Calculated properties

Task: estimate the GGA-PBE result for Sn2OF5 [C2/m].
Answer: volume 15 Å³/atom
Experiment gives it a volume of 14.19 Å³/atom (293 K, diffraction).

Q: What does GGA-PBEsol give for BaC6 [R-3m]?
A: The rise of pressure for each kelvin at fixed volume and 300 K by PBEsol is 1.49 MPa/K.

Task: estimate the GGA-PBEsol result for alpha-quartz BeF2 [P3121].
Answer: mean electron mass 0.66 m_e

Q: What does PET-OMAD-S (machine-learned potential) give for AlBN2 [P-4m2]?
A: The elastic Debye temperature is 1150 K.

Q: What does GGA-PBEsol give for rock-salt BaSe [Fm-3m] (at 6 GPa) (remark: doubtful)?
A: The mean linear thermal expansion coefficient at 300 K is 7.359 10⁻⁶/K.

Task: estimate the r2SCAN meta-GGA result for ScZrBi intermetallic [I4/mmm].
Answer: density 7.87 g/cm³, cohesive energy 4.57 eV/atom and states at Fermi level 1.07 per eV per atom

Task: estimate the r2SCAN+rVV10 result for NiAs-type CuSn [P63/mmc].
Answer: energy of formation 0.0 eV/atom

Task: estimate the r2SCAN+rVV10 result for the (0001) face of CaAlSnH (calcium aluminum tin hydride) [P3m1].
Answer: surface energy 0.8 J/m2

Task: estimate the HSE06 hybrid DFT result for the (100) surface of α-PbO2 [Pbcn] (5.1 Å film).
Answer: calculated band gap 1.7 eV
Experimentally, bulk PbO2 (β, P42/mnm) has an optical gap of 1.7 eV.

Q: What does r2SCAN meta-GGA give for MnCoRuGe (manganese cobalt ruthenium germanide) [F-43m]?
A: The energy of formation is -0.3 eV/atom.

Task: estimate the PET-MAD-S 1.6 (machine-learned potential) result for rock-salt niobium(IV) carbide [Fm-3m].
Answer: volume 11 Å³/atom
Experimentally, it has a volume of 11.16 Å³/atom (diffraction).

Task: estimate the r2SCAN+rVV10 result for a nanosheet of ferrous sulfide [P4/nmm] (5-layer slab) (remark: doubtful).
Answer: cleavage energy 0.5 J/m2

Q: What does r2SCAN meta-GGA give for ScMgCd2 intermetallic [Fm-3m]?
A: The resistivity at 300 K of a square wire 8 nm wide in r2SCAN is 20.1 μΩ cm.

Q: What does r2SCAN meta-GGA give for DyNi2BeSi [I4mm]?
A: The density is 7.55 g/cm³, the energy above competing phases is 89 meV/atom and the states at Fermi level is 0.57 per eV per atom.

Q: What does r2SCAN meta-GGA give for V2SF2 [R3m]?
A: The net moment is 0.0 μB/atom.

Q: What does r2SCAN+U+rVV10 give for Rb5Fe3Cl12 (rubidium iron chloride) [Cm]?
A: The volume is 29 Å³/atom.